DFT results

LuNi2O4 [Fd-3m]; r²SCAN; Ni local moment: 1.33 Bohr magnetons; O local moment: 0.05 Bohr magnetons
Co1 Sn2 Sr1 [Cmcm]; r²SCAN; Vzz(Sr): 1.87 ×10²¹ V/m²; quadrupole asymmetry parameter for strontium: 0.67; size of the Sr NMR quadrupolar coupling CQ: 13.8 MHz; Sr NQR frequency ν_NQR (highest line): 2.21 MHz; Vzz(Co): 3.51 ×10²¹ V/m²; quadrupole asymmetry parameter for cobalt: 0.25
Li9 Ni4 Sn11 [Cmmm]; r²SCAN; average volume per atom: 18.4 Å3/atom
Ag1 Au1 La1 Si2 [I4̄m2]; r²SCAN; interband part of Im ε(ω) at a photon energy of 3 eV: 15; interband part of Im ε(ω) at a photon energy of 5 eV: 8.8
I3 Rh1 Te6 [R3̄c], at T = 300 K; r2SCAN+rVV10; lattice thermal conductivity along the a axis: 0.48 W/(m·K); κ_lat (b axis): 0.48 W/(m·K); lattice thermal conductivity κl in the c direction: 1.8 W/(m·K)
2H-AlN, Li_Al-Y_Al pair; HSE (remark: the host may rearrange around Li_Al–Y_Al(+2); the host may rearrange around Li_Al–Y_Al(+1)); double donor level (2+/+) above Ev: 0.07 eV; double donor level (2+/+) below Ec: 5.53 eV
cubic cadmium selenide (110)/aluminum arsenide (100) heterointerface; r2SCAN+rVV10 with HSE06 band edges; VBO (CdSe relative to AlAs): -0.364 eV; CBO (CdSe relative to AlAs): -0.953 eV
Hf2 Pd1 Pt1 [Amm2]; r²SCAN; 450 nm reflectance: 46 %; 550 nm reflectance: 51 %; 633 nm reflectance: 56 %; 650 nm reflectance: 57 %
Ca2 Si1 Zn3 [R3̄m]; r²SCAN (remark: without LO-TO splitting); highest Γ-point phonon frequency: 231 cm^-1
CoUS3 [Pnma], neutral S vacancy, site 8d at 0.17 0.55 0.67, S-rich; r²SCAN; formation energy before geometry optimization: 2.76 eV; change in total magnetic moment: 2 Bohr magnetons
Ba4 S1 Se3 [R3̄m]; r2SCAN+rVV10 and r2SCAN; frequency of the most intense IR-active phonon: 112 cm^-1; intensity of the strongest IR band: 720 km/mol; total infrared intensity: 1893 km/mol; largest ωLO among the polar modes: 234 cm^-1
LuVO₃ perovskite; r2SCAN+U; V local moment: 1.52 Bohr magnetons; vs experiment: ordered moment = 1.2 μB (single crystal, for V, single-crystal neutron diffraction and spherical neutron polarimetry)
blödite-type Na₂Ni(SO₄)₂·4H₂O, (010) surface, terminated by O over O, S (out of SO), OH, O (out of SO), H, OH and Na; r2SCAN+U; surface energy: 0.57 J/m2
Mn1 Pd3 Sb1 [P4/mmm]; r²SCAN; magnetic moment: 0.85 μB/atom
LaSi on Ge(001); r2SCAN with HSE06 band edges; n-SBH: 0.39 eV; p-SBH: 0.27 eV
Cu1 O12 P3 Ti1 Zn1 [R3c], V_Cu⁰, at the Cu-rich extreme; r²SCAN (remark: ends as Zn on Cu's site beside a vacancy of Zn); formation energy before geometry optimization: 7.30 eV; change in total magnetic moment: 1 Bohr magnetons
Ca1 O4 Ti2 [I4₁/a]; r2SCAN+U; energy above the ground-state hull: 72 meV per atom; ρ: 3.75 g cm⁻³
Cu1 Pr2 Rh2 [Cmce], (130) surface; r²SCAN; work function φ: 3.12 eV
LaRhGe [C2/m], (010) surface, 8.8 Å film; r2SCAN+SOC; surface energy: 1.40 J/m2
As1 Se2 Sn3 [I4/mmm]; r2SCAN+rVV10; G: 28.1 GPa; Young's modulus of elasticity: 72.6 GPa; Poisson's ratio: 0.29; ρ: 6.36 g cm⁻³; K: 57.2 GPa; universal anisotropy index (5G_V/GR + KV/KR − 6): 2.4
Ba8RhPt2Ag [P2/m]; r²SCAN; nearest-neighbour bond length d(Ba–Rh): 3.07 Å; nearest-neighbour bond length d(Ba–Pt): 3.13 Å; nearest-neighbour bond length d(Ba–Ag): 3.32 Å
Cs1 Se3 Tb1 Zn1 [Cmcm], Tb_Cs; r2SCAN+rVV10 with HSE06 band edges (remark: further charges may be stable); zero-phonon transition energy for hole capture by the q = 0 defect: 1.94 eV; lattice relaxation energy for hole capture by the 0 charge state: 0.88 eV; luminescence band maximum for radiative capture of a hole by the defect with charge 0: 1.06 eV; emission linewidth at room temperature for hole capture by the 0 charge state: 0.51 eV
La1 O5 Ti1 Y1 [P2₁/c]; r²SCAN; ρ: 5.66 g cm⁻³; formation energy ΔEcp relative to the most competing phases: 61 meV per atom; atomization energy per atom: 7.02 eV atom⁻¹
S5 Se1 W2 Zr1 [Cm], +2.25% equibiaxial strain in (001), other strain components zero; r2SCAN+rVV10; lowest q = 0 optical phonon frequency ν_opt (minus sign if imaginary): 58.17 cm^-1